Cu₂SiTe₂S (Cm) / BEEF-vdW / cell volume per atom 24.0 Å^3/atom
CdAg₂SiO₄ (I4̄) / DFT-r2SCAN / cell volume per atom 13.3 Å^3/atom
ZrBaS₃ (I4/mcm) / DFT-r2SCAN / cell volume per atom 25.1 Å^3/atom
Ru₂PN₃ (Pm) / DFT-PBEsol / cell volume per atom 10.1 Å^3/atom
Au₃V₁₂Ge (Pmmm) / DFT-r2SCAN / cell volume per atom 14.3 Å^3/atom
AgCl (P6₃/mmc) / DFT-r2SCAN / cell volume per atom 25.3 Å^3/atom [measured: AgCl (Fm-3m): volume = 21.33 Å³/atom (diffraction)]
ThNp3S4 (Cmmm) / DFT-r2SCAN / cell volume per atom 22.7 Å^3/atom
In₂Se₃ (Imm2) / r2SCAN+rVV10 / cell volume per atom 29.0 Å^3/atom [measured: In2Se3 (R-3m): volume = 27.85 Å³/atom (diffraction)]
Zn₄Cd₃Te₇ (Cm) / DFT-r2SCAN / cell volume per atom 31.3 Å^3/atom
Co₃CrTi₄ (P4/mmm) / DFT-r2SCAN / cell volume per atom 13.6 Å^3/atom
Mo4Mn5CrFe2 (C2/m) / SOGGA / cell volume per atom 11.9 Å^3/atom
Zn₂Ge₂AsP₃ (C2) / DFT-r2SCAN / cell volume per atom 20.5 Å^3/atom